r2SCAN meta-GGA run on orthorhombic Au3 Sn2 Sr3 in Cmcm finished: states at the Fermi level = 0.54 per eV per atom
r²SCAN with hybrid band edges run on a-Ta0.9Al0.1O2.4/SiGe gate stack (remark: a learned potential made the glass; this method failed its lab check) finished: electron barrier = 0.949 eV, hole barrier = 3.917 eV
HSE06 hybrid DFT run on Ga2PAs in Pmc21 finished: elastic Debye temperature = 391.9 K
r2SCAN meta-GGA run on Rh2O3(II)-type alumina finished: electronic permittivity by r2SCAN = 3.18 [experiment: Al2O3 (phase not stated): electronic permittivity = 3.1 (square of refractive index)]
r2SCAN meta-GGA run on orthorhombic Ga1 Ge1 Pt1 Sc1 in Cmc21 finished: quadrupole coupling size (Ga) = 16.2 MHz, highest NQR line (Ga) = 8.64 MHz, field gradient Vzz (Ge) = 3.33 ×10²¹ V/m², field gradient's asymmetry (Ge) = 0.87, quadrupole coupling size (Ge) = 15.8 MHz, highest NQR line (Ge) = 2.46 MHz
r²SCAN + spin-orbit coupling run on hexagonal Ga1 Sn1 Sr1 in P63/mmc (remark: The undoped crystal's own electrons and holes change the coefficient by 10 μV/K or more up to 10²¹ per cm³ at 300 K, up to 10²¹ at 600 K and up to 10²¹ at 900 K, and the second set's often at heavier doping and lower temperature too. Those values, of which some even have their sign reversed, hang on the overlap, and on giving electrons and holes the same relaxation time. r2SCAN can close a real gap. HSE06 gives these bands no gap) finished: undoped conductivity over relaxation time (a, 300 K) = 52 ×10¹⁸ per Ω m s, undoped conductivity over relaxation time (a, 600 K) = 54 ×10¹⁸ per Ω m s, undoped conductivity over relaxation time (a, 900 K) = 57 ×10¹⁸ per Ω m s, undoped conductivity over relaxation time (c, 300 K) = 120 ×10¹⁸ per Ω m s, undoped conductivity over relaxation time (c, 600 K) = 120 ×10¹⁸ per Ω m s, undoped conductivity over relaxation time (c, 900 K) = 120 ×10¹⁸ per Ω m s
r²SCAN+rVV10 run on melt-quenched amorphous Se74As13Ge13 (remark: a learned potential made the glass) finished: density = 4.221 g/cm³, Young's modulus = 12.749 GPa, mean coordination = 2.387, mean bond length = 2.390 Å, formation energy = -0.072 eV/atom
r²SCAN+rVV10 run on ZrB2 (10-11) deposited on SnTe (110) finished: shortest distance across = 2.25 Å, interface dipole = -0.58 eV
r²SCAN+rVV10 run on rhombohedral Ge3 S1 Te4 Y8 in R-3m finished: quadrupole coupling size (S) = 0.573 MHz, highest NQR line (S) = 0.286 MHz
HSE06 hybrid DFT run on amorphous In2O3, Ru on In's site, mean over sites (remark: this method failed its lab check; a learned potential made the glass; only 3 of 6 sites gave a value) finished: effective correlation energy U (charge 0) = 0.61 eV
r²SCAN+rVV10 run on Ca4BiSbO in I4mm, at 300 K finished: frequency below which heat is carried in 100 nm grains (50%) = 54 cm-1, frequency below which heat is carried in 100 nm grains (90%) = 283 cm-1
r2SCAN meta-GGA run on rhombohedral B1 Cl2 Cs1 O3 Zn2 in R32 (remark: signs depend on the cell's orientation) finished: second-harmonic coefficient (d11) = 0.60 pm/V
HSE06+D3 run on monoclinic Ge1 Si2 Te5 in P21/c finished: computed least direct gap = 1.19 eV, density = 5.41 g/cm³
r2SCAN meta-GGA run on orthorhombic molybdenum mononitride in Pnma finished: shear modulus = 223 GPa, Young's modulus = 551 GPa, Poisson ratio = 0.24, density = 9.08 g/cm³, hydrostatic bulk modulus = 345 GPa, universal anisotropy index = 0.26 [experiment: MoN (P63mc): shear modulus = 190 GPa (ultrasonic sound velocities); MoN (hexagonal delta, P63mc): bulk modulus = 335 GPa (powder, synchrotron XRD in diamond-anvil cell); MoN (hexagonal): density = 9.2 g/cm³ (298 K)]
MGGAC run on orthorhombic Sb2 Sc3 Se1 in Immm, -2.4% strain applied along the [100] axis finished: computed band gap = 0.00 eV
HSE06 hybrid DFT run on orthorhombic N4 Nb1 V2 Zr1 in Pmm2 finished: density of states within about 0.2 eV of the Fermi level = 0.354 states/eV per atom
PET-OMAD-S (machine-learned potential) run on monoclinic In4 S3 Zn1 in P2/c (remark: without LO-TO splitting) finished: top optical phonon = 204 cm⁻¹
r²SCAN+rVV10 run on tetragonal Cd4 Mn1 Te5 in I-4 finished: mean electron mass = 0.17 electron masses
r²SCAN+rVV10 run on tetragonal Ba2 S2 Se2 Ta1 in I4/mmm finished: states at Fermi level with spin-orbit coupling = 0.27 per eV per atom
r²SCAN+rVV10 run on monoclinic C16H12FeN8 in C2/c finished: elastic constant (C11) = 23.5 GPa, elastic constant (C12) = 18.9 GPa, elastic constant (C13) = 19.4 GPa, elastic constant (C22) = 35.9 GPa, elastic constant (C23) = 15.0 GPa, elastic constant (C33) = 30.1 GPa
r2SCAN meta-GGA run on cubic C3 N1 Ta4 in Pm-3m finished: bulk modulus = 344 GPa
PBE0 run on cubic scandium oxide, Si incorporated on the Sc sublattice adjacent to Si incorporated on the Sc sublattice finished: transition level above valence band (+3/+2) = 1.00 eV, transition level above valence band (+2/0) = 5.29 eV, transition level above valence band (0/-2) = 5.49 eV
HSE06 hybrid DFT run on NaLiFe2Sn4O12 in C2 finished: computed least direct gap = 3.49 eV, density = 5.05 g/cm³, energy above competing phases = 137 meV/atom
r2SCAN meta-GGA run on tetragonal Ge1 Pt1 Sr1 in I41md finished: nearest neighbours (Pt–Ge) = 2.45 Å, nearest neighbours (Sr–Pt) = 3.19 Å
r2SCAN meta-GGA run on La2RuAl in P63cm, 99Ru Mössbauer spectrum finished: isomer shift against Ru metal (Ru) = -0.17 mm/s, quadrupole coupling (Ru) = 1.72 mm/s, field gradient Vzz (Ru) = 22.2 ×10²¹ V/m², field gradient's asymmetry (Ru) = 0.12
r²SCAN with HSE06 band edges run on monoclinic Mg1 O4 Te1 in P2/c, Mg monovacancy (remark: further charges may be stable) finished: transition level above valence band (-1/-2) = 2.02 eV, transition level below conduction band (-1/-2) = 1.60 eV
r²SCAN+rVV10 run on monoclinic As2 Bi1 La4 P1 in P2/m finished: electrons per atom (filled shells, La 5d) = 1.9, electrons per atom (filled shells, La 4f) = 0.2, band centre from the Fermi level (filled shells, La 4f) = -1.21 eV, electrons per atom (filled shells, Bi 6s) = 1.5, band centre from the Fermi level (filled shells, Bi 6s) = -10.01 eV, electrons per atom (filled shells, Bi 6p) = 3.7
HSE06 hybrid DFT run on Si→Te substitution at the TiSi(010)/Si(110) junction interface, sheet concentration of 1.59×10¹⁴ atoms/cm² (remark: an idealized interface; the same calculation in r2SCAN failed its lab check) finished: electron barrier = 0.28 eV, hole barrier = 0.87 eV
MACE-MPA-0+D3(BJ) (machine-learned potential) run on wurtz-stannite Ag2HgGeS4 in Pmn21 finished: energy of formation = -0.28 eV per atom
r2SCAN meta-GGA run on rhombohedral vanadium sesquioxide, +1.6% strain applied along the [0001] axis finished: density of states within about 0.2 eV of the Fermi level = 0.489 states/eV per atom, largest spin moment on one atom = 1.660 μB, energy relative to the unstrained cell = 1.732 meV/atom, uniaxial stress, positive in tension = 3.746 GPa [experiment: unstrained V2O3 (R-3c): ordered moment = 1.2 μB (for V)]
Stillinger-Weber (force field) run on zinc-blende cadmium sulfide, +2.25% shear deformation between [001] and [110] finished: energy relative to the unstrained cell = 1.827 meV/atom, shear stress = 1.048 GPa
HSE06 hybrid DFT run on monoclinic Ca2 O8 Ta2 V1 in C2/c finished: computed band gap = 2.70 eV